DFT results

NaCl-type CdS, under uniaxial strain of +1.5% in the [001] direction
functional: vdW-DF-C09
volume: 20.1 Å³ per atom
expt.: unstrained CdS (F-43m): volume 24.81 Å³/atom (diffraction)

NaInSn2F8 in P2/m
functional: r2SCAN+rVV10 shifted to the HSE06 gap
refractive index at long wavelengths: 1.70
electronic permittivity: 2.90
refractive index at 589 nm: 1.74
birefringence at long wavelengths: 0.064
birefringence at 589 nm: 0.078
Abbe number: 24